With HSE06+D3, we obtain for Na2VTe2 (R-3m) a volume of 25.1 Å³ per atom.

Calculations on Y₂(CN₂)₃ (#167) with r2SCAN yield a net magnetic moment of 0.00 μB per atom.

Calculations on V₄NiB₄ (#12) with phonons alone in PBEsol, at 300 K yield a mean free path of electrons at 300 K of 6.0 nm.

Calculations on B₂TeO₆ (#14) with HSE06 yield a theoretical band gap of 5.24 eV.

With r2SCAN, we obtain for Mn₅PdS₈ (#216) a field gradient Vzz (Pd) of 0.00 ×10²¹ V/m².

With r²SCAN+U, we obtain for Mn₄FeO₈ (#12) a shear modulus of 54.5 GPa, a Young's modulus of 138 GPa, a Poisson ratio of 0.26, a density of 4.43 g/cm³, a hydrostatic bulk modulus of 82.6 GPa and a universal anisotropy index of 2.7.

Calculations on Hg2PdPuO6 (C2/m) with r2SCAN yield a formation energy of -1.29 eV per atom.

Calculations on Sr₃Al₂(SeO₃)₆ (#167) with r2SCAN yield a mean Bader basin volume (Sr) of 16.9 Å³, a mean Bader basin volume (Al) of 3.3 Å³, a mean Bader basin volume (Se) of 15.9 Å³ and a mean Bader basin volume (O) of 14.8 Å³.

Calculations on Ca₂Mg₃Ga₂ (#12) with r2SCAN yield a resistivity times mean free path along worst axis of 22.5 ×10⁻¹⁶ Ω m².

Calculations on ZrCl4 (P2/c) with r²SCAN+rVV10 yield a percent change of axes for 1 percent of volume (a) of 0.37, a percent change of axes for 1 percent of volume (b) of 0.41 and a percent change of axes for 1 percent of volume (c) of 0.18.

Calculations on Ba₃Sc₂S₆ (#139) with HSE06 + SOC yield a undoped conductivity over relaxation time (900 K) of 3.6e-05 ×10¹⁸ per Ω m s.

Calculations on NaYS₂ (#164) with MS2 yield a theoretical band gap of 2.65 eV. In the lab, NaYS2 (R-3m) shows an optical gap of 4.01 eV (at room temperature, from photoluminescence excitation spectra, on an Eu-doped single crystal).